DFT results

tetragonal Ni3MnLa2Sb4 (space group P-4m2) / r²SCAN / quadrupole coupling size (Mn): 7.61 MHz / highest NQR line (Mn): 2.28 MHz
Li5TlO4 (space group P42/nmc), Li vacancy, site 4d at 0.25 0.25 0.15, in the growth that favours it most / r2SCAN with HSE06 band edges (remark: further charges may be stable) / formation energy with Fermi level in mid gap: 1.09 eV
tetragonal PdNiZr4 (space group P4/mcc) / r²SCAN / states at the Fermi level: 1.00 per eV per atom
orthorhombic HgNaCsSe2 (space group Cmme) / r2SCAN+rVV10 / formation energy: -1.00 eV per atom
RaCoTeO6 (space group C2) / r2SCAN+U / field gradient Vzz (Te): 5.05 ×10²¹ V/m² / field gradient's asymmetry (Te): 0.17
trigonal Mn2RbCs3Cl9 (space group P-3m1) / r2SCAN+U+rVV10 / resistivity times mean free path along worst axis: 527 ×10⁻¹⁶ Ω m² / spin polarisation of current: 100 %
orthorhombic RhY3Ge2 (space group Pnma) / r²SCAN / shear modulus: 40 GPa / Young's modulus: 103 GPa
Rb4PbO4 (space group P-1) / r²SCAN / field gradient Vzz (Pb): -7.36 ×10²¹ V/m² / field gradient's asymmetry (Pb): 0.67
tetragonal Al8Cu4Gd (space group I4/mmm) / r²SCAN / nearest neighbours (Cu–Al): 2.55 Å / nearest neighbours (Al–Al): 2.66 Å / nearest neighbours (Gd–Al): 3.05 Å
cubic AgCu4Mg (space group F-43m) / r²SCAN / absorption of a small sphere in water (400 to 700 nm): 23 μm²/μm³ / absorption of a small sphere in water (700 to 1350 nm): 1.5 μm²/μm³
a-O0.7143Ta0.2857, oxygen-site nitrogen (N_O), mean over sites / HSE (remark: this method failed its lab check; a learned potential made the glass) / transition level above valence band (+1/0): 2.44 eV / transition level below conduction band (+1/0): 2.45 eV / transition level above valence band (0/-1): 1.95 eV / transition level below conduction band (0/-1): 2.93 eV / transition level above valence band (+1/-1): 2.20 eV / transition level below conduction band (+1/-1): 2.69 eV
SrZnVF6 (space group P312), at 300 K / r2SCAN+U / frequency below which heat is carried (50%): 50 cm-1 / frequency below which heat is carried (90%): 123 cm-1
Ca5Si2O8(SO4) (space group Pnma) / r2SCAN shifted to the HSE06 gap / refractive index at 589 nm (along a): 1.67 / refractive index at 589 nm (along b): 1.67 / refractive index at 589 nm (along c): 1.66; vs lab value: refractive index 1.64 (ternesite, greatest principal value, natural mineral), refractive index 1.638 (silicocarnotite type, at 589 nm, middle principal value)
tetragonal Pt4Mo5 (space group I4/mmm) / r²SCAN / interband ε2 (0.5 eV): 174 / interband ε2 (0.75 eV): 108 / interband ε2 (1 eV): 73 / interband ε2 (1.25 eV): 49 / interband ε2 (1.5 eV): 39 / interband ε2 (2 eV): 33
Mn2GeN3 (space group Cmc21), (310) surface / r²SCAN / surface energy: 1.39 J/m²
LiPbMnO4 (space group Imma) / r2SCAN+U / mean Bader charge (Li): 0.91 e / mean Bader charge (Pb): 2.09 e / mean Bader charge (Mn): 1.80 e / mean Bader charge (O): -1.20 e
Cs3BiV2O8 (space group P-3m1) / r²SCAN (remark: has imaginary modes) / most imaginary phonon frequency: -26 cm-1 / highest phonon frequency: 963 cm-1 / highest longitudinal phonon frequency at gamma: 963 cm-1
tetragonal Al3Ru4Zr (space group P4/mmm) / r²SCAN / interband ε2 (0.5 eV): 65 / interband ε2 (0.75 eV): 28 / interband ε2 (1 eV): 20 / interband ε2 (1.25 eV): 17 / interband ε2 (1.5 eV): 13 / interband ε2 (2 eV): 7.4
orthorhombic C3N (space group Cmmm) / r2SCAN+rVV10 / volume: 12.2 Å³ per atom
monoclinic Cs3Lu2Ge3TaTeO16(110) (space group Cm) / r²SCAN (remark: may be polar) / surface energy: 0.65 J/m²
w-boron nitride / r²SCAN / lowest optical phonon at the zone centre (negative if imaginary): 485.8 cm⁻¹ / mean lattice thermal conductivity at 300 K: 659.7 W/(m K) / lattice thermal conductivity across the c axis at 300 K: 676.7 W/(m K) / lattice thermal conductivity along the c axis at 300 K: 625.8 W/(m K) / mean lattice thermal conductivity at 300 K with a single isotope of each element: 1305 W/(m K); vs lab value: BN (P63/mmc): thermal conductivity 420 W/(m K) (in the basal plane, 295 K, time-domain thermoreflectance); BN (hexagonal (α-BN), P63/mmc): thermal conductivity 2.9 W/(m K) (along c); BN (zincblende, F-43m): thermal conductivity 7.4 W/(cm K)
monoclinic BiSc4Sb2Te (space group P2/m) / r2SCAN+rVV10 / electrons per atom (filled shells, Sb 5s): 1.6 / band centre from the Fermi level (filled shells, Sb 5s): -9.92 eV / electrons per atom (filled shells, Sb 5p): 4.0 / band centre from the Fermi level (filled shells, Sb 5p): -3.04 eV / electrons per atom (filled shells, Te 5s): 1.7 / band centre from the Fermi level (filled shells, Te 5s): -12.63 eV
tetragonal CuMnSc2C (space group P4/mmm) / r²SCAN / nearest neighbours (Mn–C): 1.92 Å / nearest neighbours (Sc–C): 2.25 Å / nearest neighbours (Sc–Cu): 2.96 Å
Y6GeSi2S3 (space group C2/m) / r²SCAN / elastic constant (C46): -14.5 GPa